LaFeSi2 in R-3m, (11-20) surface, 7.8 Å film / PBEsol+DMFT / electronic heat capacity coefficient γ: 23.772 mJ/(mol K²)
Ba₂MnPt₃Sb₄ in P4̄m2 / r2SCAN+rVV10 / energy above hull: 45 meV/atom / cohesive energy: 4.61 eV/atom / states at Fermi level: 0.37 per eV per atom / unenhanced Sommerfeld coefficient: 8.7 mJ/(mol K²) / density: 9.58 g/cm³ / formation energy with spin-orbit coupling: -0.842 eV/atom
TaRu₃ in P6₃/mmc / PBEsol+DMFT / electronic heat capacity coefficient γ: 14.288 mJ/(mol K²)
Sr₂La₃CoFe₄O₁₅ in R3m / r2SCAN+U / energy above hull: 23 meV/atom / states at Fermi level: 0.04 per eV per atom / unenhanced Sommerfeld coefficient: 2.5 mJ/(mol K²) / density: 6.41 g/cm³
CuMg₃Sn₂S₈ in Imm2 / r2SCAN / energy above hull: 64 meV/atom / cohesive energy: 3.71 eV/atom / states at Fermi level: 0.36 per eV per atom / unenhanced Sommerfeld coefficient: 11.8 mJ/(mol K²) / density: 3.60 g/cm³ / formation energy with spin-orbit coupling: -0.913 eV/atom
non-crystalline Ge₁₉As₁₇Se₃₁S₃₃ (at.%) / r2SCAN+rVV10 (remark: a learned potential made the glass) / vibrational entropy at 300 K: 4.32 k_B per atom / zero-point energy: 34.6 meV/atom
non-crystalline (SiO₂)₀.₈₃₇(Li₂O)₀.₁₆₃ / r2SCAN+rVV10 (remark: a learned potential made the glass) / vibrational entropy at 300 K: 1.76 k_B per atom / zero-point energy: 99.0 meV/atom
Zn₈Ti₇SiN₁₆ in P1 / a learned potential, harmonic, at constant volume, without any electrons' part, on a structure that the potential relaxed and DFT didn't / harmonic heat capacity at 298 K by a learned potential: 573 J/(mol K)
ZrCo₂P₂ (112̄0) in P3̄m1, 5.4 Å thick layer / PBEsol+DMFT / electronic heat capacity coefficient γ: 18.045 mJ/(mol K²)
Au₃Sn₂Bi in P2₁/m / r2SCAN / energy above hull: 45 meV/atom / cohesive energy: 3.23 eV/atom / states at Fermi level: 0.43 per eV per atom / unenhanced Sommerfeld coefficient: 6.18 mJ/(mol K²) / density: 12.02 g/cm³ / formation energy with spin-orbit coupling: -0.037 eV/atom
Nb₃Cu in Pm3̄n / r2SCAN / lowest optical phonon at the zone centre (negative if imaginary): 97.50 cm⁻¹ / mean linear thermal expansion coefficient at 300 K: 8.271 10⁻⁶/K / mean Grüneisen parameter at 300 K: 1.777 / heat capacity at constant pressure at 300 K: 100.12 J/(mol K) / entropy at 298.15 K: 145.04 J/(mol K)
NiGa5 / r2SCAN / volume change on forming from the elements: -11.3 % / heat of formation: -88.8 kJ/mol / energy above competing phases: 14.4 kJ/mol / Young's modulus: 136 GPa / bulk modulus: 91 GPa / shear modulus: 55 GPa
Ta₂RuRh in I4/mmm / r2SCAN / energy above hull: 85 meV/atom / cohesive energy: 7.30 eV/atom / states at Fermi level: 1.02 per eV per atom / unenhanced Sommerfeld coefficient: 9.64 mJ/(mol K²) / density: 14.95 g/cm³ / formation energy with spin-orbit coupling: -0.398 eV/atom
hexagonal La(OH)₃ in P6₃/m / r2SCAN / vibrational entropy (50 K): 8.4 J/(mol K) / vibrational entropy (100 K): 30.1 J/(mol K) / vibrational entropy (200 K): 79.8 J/(mol K) / vibrational entropy (298 K): 121.8 J/(mol K) / vibrational entropy (600 K): 212.8 J/(mol K) / vibrational entropy (1000 K): 286.3 J/(mol K); vs measured: standard entropy 117.8 J/(mol K) (298.15 K, low-temperature calorimetry)
SrCu₆Ga₆ in Immm / r2SCAN / energy above hull: 42 meV/atom / cohesive energy: 3.45 eV/atom / states at Fermi level: 0.29 per eV per atom / unenhanced Sommerfeld coefficient: 9.0 mJ/(mol K²) / density: 7.63 g/cm³
ZnSnN₂ in P4̄m2 / first-order quasi-harmonic phonons in HSE06 (with r2SCAN's k-mesh correction) / mean linear thermal expansion at 300 K by HSE06: 4.5 10⁻⁶/K / mean linear thermal expansion from 300 to 1000 K by HSE06: 5.8 10⁻⁶/K / mean Grüneisen parameter at 300 K by HSE06: 0.87 / thermal pressure coefficient at 300 K by HSE06: 2.01 MPa/K / Reuss bulk modulus at 300 K by HSE06: 149.4 GPa / heat capacity at constant pressure at 300 K by HSE06: 75.6 J/(mol K)
SrPtAuBi₂ in P2₁/m / r2SCAN+rVV10 / energy above hull: 47 meV/atom / cohesive energy: 3.96 eV/atom / states at Fermi level: 0.32 per eV per atom / unenhanced Sommerfeld coefficient: 3.80 mJ/(mol K²) / density: 11.37 g/cm³ / formation energy with spin-orbit coupling: -0.509 eV/atom
FrClF4 in C2/c / r2SCAN / isochoric heat capacity (50 K): 60.0 J/(mol K) / isochoric heat capacity (100 K): 86.4 J/(mol K) / isochoric heat capacity (200 K): 117.0 J/(mol K) / isochoric heat capacity (298 K): 130.8 J/(mol K) / isochoric heat capacity (600 K): 144.0 J/(mol K) / isochoric heat capacity (1000 K): 147.6 J/(mol K)
RbCr₄TiSe₈ in C2/m / r2SCAN / energy above hull: 14 meV/atom / cohesive energy: 3.87 eV/atom / states at Fermi level: 0.15 per eV per atom / unenhanced Sommerfeld coefficient: 4.9 mJ/(mol K²) / density: 5.20 g/cm³
Sr₃Rh₄Pb₁₃ in Pm3̄n / r2SCAN / energy above hull: 0.0 meV/atom / cohesive energy: 3.56 eV/atom / states at Fermi level: 0.46 per eV per atom / unenhanced Sommerfeld coefficient: 21.8 mJ/(mol K²) / density: 10.56 g/cm³ / formation energy with spin-orbit coupling: -0.375 eV/atom
AgGe₁₃Si₁₇P in Pm / r2SCAN / energy above hull: 62 meV/atom / cohesive energy: 4.20 eV/atom / states at Fermi level: 0.13 per eV per atom / unenhanced Sommerfeld coefficient: 10.2 mJ/(mol K²) / density: 3.82 g/cm³
BiScO3 in P21/c / r2SCAN / vibrational entropy (50 K): 12.5 J/(mol K) / vibrational entropy (100 K): 34.5 J/(mol K) / vibrational entropy (200 K): 78.5 J/(mol K) / vibrational entropy (298 K): 115.5 J/(mol K) / vibrational entropy (600 K): 193.0 J/(mol K) / vibrational entropy (1000 K): 254.5 J/(mol K)
MnSb₂O₄ in P4₂/mbc / r2SCAN+U / vibrational entropy (50 K): 21.0 J/(mol K) / vibrational entropy (100 K): 57.4 J/(mol K) / vibrational entropy (200 K): 123.2 J/(mol K) / vibrational entropy (298 K): 175.7 J/(mol K) / vibrational entropy (600 K): 284.2 J/(mol K) / vibrational entropy (1000 K): 369.6 J/(mol K)
MgSnP2 in I-42d / PET-OMAD-S (machine-learned potential) / mean linear thermal expansion coefficient at 300 K: 3.880 10⁻⁶/K / mean Grüneisen parameter at 300 K: 0.458 / heat capacity at constant pressure at 300 K: 88.92 J/(mol K) / entropy at 298.15 K: 114.96 J/(mol K)
MnB₄ in Immm / PBEsol+DMFT / electronic heat capacity coefficient γ: 10.455 mJ/(mol K²)
V6GaAl in Amm2 / r2SCAN / energy above hull: 56 meV/atom / cohesive energy: 4.53 eV/atom / states at Fermi level: 0.48 per eV per atom / unenhanced Sommerfeld coefficient: 9.04 mJ/(mol K²) / density: 6.10 g/cm³
BaC₂S₂O₆F₆ in C2/c / r2SCAN+rVV10 / vibrational entropy (50 K): 61 J/(mol K) / vibrational entropy (100 K): 141 J/(mol K) / vibrational entropy (200 K): 267 J/(mol K) / vibrational entropy (298 K): 366 J/(mol K) / vibrational entropy (600 K): 586 J/(mol K) / vibrational entropy (1000 K): 780 J/(mol K)
ZrTaPd₁₄ in P4/mmm / r2SCAN / energy above hull: 41 meV/atom / cohesive energy: 4.82 eV/atom / states at Fermi level: 0.80 per eV per atom / unenhanced Sommerfeld coefficient: 30.4 mJ/(mol K²) / density: 11.95 g/cm³ / formation energy with spin-orbit coupling: -0.379 eV/atom
LaPt5 in P6/mmm / r2SCAN / superconducting gap: 0.062 meV / London penetration depth: 48 nm / coherence length: 1200 nm / Sommerfeld coefficient with phonon enhancement: 13 mJ/(K² mol of formula units) / states of both spins at Fermi level: 0.64 per eV per atom / plasma energy: 5.0 eV; vs measured: Sommerfeld coefficient 13.98 mJ/(mol K²) (CaCu5 type, polycrystal, low-temperature calorimetry)
TaNbGe₂Si₂ in C2/m / PBEsol+DMFT / electronic heat capacity coefficient γ: 4.350 mJ/(mol K²)
WNi₄Al₃ in I4/mmm / PBEsol+DMFT / electronic heat capacity coefficient γ: 11.664 mJ/(mol K²)
LaNiAl₂ in Cmcm / r2SCAN / energy above hull: 0.0 meV/atom / cohesive energy: 4.55 eV/atom / states at Fermi level: 0.51 per eV per atom / unenhanced Sommerfeld coefficient: 4.80 mJ/(mol K²) / density: 5.26 g/cm³